HSE06+SOC gives holes in 3R-ZrCl2 (space group R3m) a highest power factor over relaxation time (300 K) of 15 ×10¹⁰ W/(m K² s), a highest power factor over relaxation time (600 K) of 32 ×10¹⁰ W/(m K² s) and a highest power factor over relaxation time (900 K) of 47 ×10¹⁰ W/(m K² s).
PET-OMAD-S (machine-learned potential) predicts that AlCuRhSc (space group F$\bar{4}$3m, #216) has a lowest optical phonon at the zone centre (negative if imaginary) of 120.2 cm⁻¹.
r²SCAN predicts that HfNaRb$_2$OF$_5$ (space group I4mm, #107) has an electron density of states mass of 0.51 m_e, an effective density of conduction states at 300 K of 9.2e+18 per cm³, a distance to the next conduction band of 0.40 eV, a hole mass of 5.1 m_e, a hole density of states mass of 9.7 m_e and an effective density of valence states at 300 K of 7.5e+20 per cm³.
r2SCAN and r2SCAN+rVV10 predicts that defect chalcopyrite In$_2$CdTe$_4$ has a refractive indices for light polarised (across c) of 2.906 and a refractive indices for light polarised (along c) of 2.910.
r2SCAN+rVV10 gives PtK$_2$As$_2$ (space group Cmcm, #63) a bulk modulus of 26 GPa.
r²SCAN gives TlGeSbO$_6$ (space group P$\bar{3}$1c, #163) a quadrupole coupling size (O) of 7.04 MHz and a highest NQR line (O) of 2.11 MHz.
r²SCAN gives a neutral vacant rhodium site in RhScSr$_3$O$_6$ (space group R$\bar{3}$c, #167) (in the rhodium-rich limit) a unrelaxed formation energy of 7.01 eV.
r2SCAN+rVV10 gives ZrMnSe$_3$ (space group P$\bar{3}$1c, #163) a net magnetic moment of 0.00 μB per atom.
r²SCAN predicts that Sc2MnNi3 (space group R-3m) has a formation energy of -0.43 eV per atom.
r²SCAN gives a neutral Y vacancy in YCuSb2 (space group P4/nmm) (Y-rich) a unrelaxed formation energy of 3.96 eV and a change of net moment of 0.0 μB.
r²SCAN predicts that SmI$_3$O$_9$ (space group P2$_1$/c, #14) (remark: 4f levels left out) has an energy above hull of 6 meV/atom, a density of 5.44 g/cm³ and a formation energy with spin-orbit coupling of -1.038 eV/atom. As measured, SmI3O9 (phase not stated) has a density of 5.58 g/cm³ (calculated X-ray density) and a formation enthalpy of -1381 kJ/mol (298 K).
r2SCAN+rVV10 predicts that a film of face-centered cubic Pt (111) on B2 NdHg (111) has a work of separation of 3.77 J/m², a shortest distance across of 2.77 Å and a contact potential of 3.13 eV.
r2SCAN+rVV10 gives RuSe$_2$ (space group P2$_1$/m, #11) a volume of 20.1 Å³ per atom. Experimentally, RuSe2 (Pa-3) has a volume of 17.41 Å³/atom (diffraction).
HSEsol predicts that Cd$_6$Cu$_{11}$AgGe$_5$PoTe$_{24}$ (space group P1, #1) has a density of 6.18 g/cm³ and an energy above competing phases of 20 meV/atom.
r2SCAN+U and HSE06 gives Mn$_4$Be$_3$Si$_3$O$_{12}$Se (space group P$\bar{4}$3n, #218) an elastic constant (C11) of 170 GPa, an elastic constant (C12) of 96.6 GPa and an elastic constant (C44) of 54.3 GPa.
r2SCAN+SOC gives PbSr$_2$ (space group Pnma, #62) (remark: The undoped crystal's own electrons and holes change the coefficient by 10 μV/K or more up to 10¹⁹ per cm³ at 600 K and up to 10²⁰ at 900 K, and the second set's often at heavier doping and lower temperature too. Those values, of which some even have their sign reversed, hang on the gap, and on giving electrons and holes the same relaxation time. r2SCAN usually makes a gap too narrow. HSE06 gives these bands a gap of 0.12 eV) a undoped carriers of each sign (300 K) of 1.4e+16 per cm³, a undoped carriers of each sign (600 K) of 1.2e+18 per cm³ and a undoped carriers of each sign (900 K) of 1e+19 per cm³.
r2SCAN with HSE06 band edges gives substitutional carbon on the oxygen site in rutile GeO$_2$ (remark: further charges may be stable) a zero phonon line (hole capture at charge -1) of 2.20 eV, a relaxation energy (hole capture at charge -1) of 0.81 eV, a mean phonon energy (hole capture at charge -1) of 70 meV, a lower bound on the Huang Rhys factor (hole capture at charge -1) of 11.4, a classical barrier to nonradiative capture (hole capture at charge -1) of 0.60 eV and an emission peak if radiative (hole capture at charge -1) of 1.40 eV.
r²SCAN gives GaZn$_3$Th (space group I4mm, #107) a density of 8.91 g/cm³, an energy above competing phases of -20 meV/atom, a cohesive energy of 3.08 eV/atom and a states at Fermi level of 0.30 per eV per atom.
r²SCAN predicts that Na2CdRhF8 (space group Cmmm) has a mean Bader charge (Na) of 0.91 e, a mean Bader charge (Cd) of 1.49 e, a mean Bader charge (Rh) of 2.03 e and a mean Bader charge (F) of -0.67 e.
r²SCAN predicts that Hf3RuN (space group Cmcm) has a plasma frequency of 2.68 eV, a rms Fermi velocity of 2.27 ×10⁵ m/s, a resistivity times mean free path of 17.5 ×10⁻¹⁶ Ω m², a lowest plasma frequency of 1.72 eV, a highest plasma frequency of 3.52 eV and a resistivity times mean free path along best axis of 11.0 ×10⁻¹⁶ Ω m².
GGA-PBEsol predicts that Ti4Ir (space group I4/m) has a density of states within about 0.2 eV of the Fermi level of 1.302 states/eV per atom, a shear modulus (Hill average) of 69.03 GPa, a Young's modulus (Hill average) of 179.9 GPa, an elastic constant C11 of 233.5 GPa, an elastic constant C12 of 118.9 GPa and an elastic constant C13 of 107.8 GPa.
r²SCAN predicts that MoMg$_7$Li$_8$Rb$_8$O$_{16}$ (space group P1, #1) has a volume of 14.7 Å³ per atom.
HSE gives Pt2Mo-type VNi2 (space group Immm) (+3% uniaxial strain along [001]) (remark: without LO-TO splitting) a highest zone-center phonon frequency of 279 cm⁻¹.
r²SCAN gives the (12$\bar{2}$) surface of Pb$_2$K$_6$O$_5$ (space group P$\bar{1}$, #2) (O termination above K$_6$Pb$_2$O$_4$) a surface energy of 0.40 J/m².
r2SCAN+rVV10 predicts that a film of cubic C (110) on zinc-blende BN (110) has a work of separation of 7.44 J/m² and a shortest distance across of 1.53 Å.
a hybrid's calculation of manganese's light (HSE06 ΔSCF on r2SCAN+U's structure, scaled to measurement) gives orthorhombic ZnGeN$_2$ (space group Pna2$_1$, #33) an energy of Mn²⁺'s emission of 2.083 eV.
r²SCAN gives MnCa$_2$H$_6$ (space group Fm$\bar{3}$m, #225) a gap slope with pressure of 2.9 meV/GPa, a theoretical gap slope with log volume of -0.17 eV, a theoretical least direct gap slope with log volume of -0.17 eV, a log moment slope with log volume of 0.24 and a hydrostatic bulk modulus of 60.2 GPa.
r2SCAN+rVV10 with HSE06 band edges gives Pm-3m NiAl(110) on I-42m Cu2CdSnTe4(001) (remark: this method failed a lab check: a barrier's change between two metals on one substrate) an electron barrier of 0.35 eV and a hole barrier of 0.16 eV.
r2SCAN+U predicts that Cs2Cu3ZrF12 (space group P21/m) has a net magnetic moment of 0.00 μB per atom.
r2SCAN+rVV10 with HSE06 band edges predicts that Se on Br's site in Mg2BrCl3 (space group R-3m) (remark: further charges may be stable) has a zero phonon line (electron capture at charge 0) of 3.89 eV, a relaxation energy (electron capture at charge 0) of 0.98 eV, a mean phonon energy (electron capture at charge 0) of 32 meV, a lower bound on the Huang Rhys factor (electron capture at charge 0) of 30.3, a classical barrier to nonradiative capture (electron capture at charge 0) of 2.15 eV and an emission peak if radiative (electron capture at charge 0) of 2.91 eV.
r²SCAN gives MoPt14Cu (space group P4/mmm) a volume of 15.1 Å³ per atom.
r2SCAN+rVV10 predicts that Pb(001) on Ti5Si3(10−10) (Mn5Si3 structure) has a work of separation of 1.53 J/m², a work of adhesion (at most twice the metal's surface energy) of 0.93 J/m², a contact angle of 0 degrees and a spacing of 2.14 Å.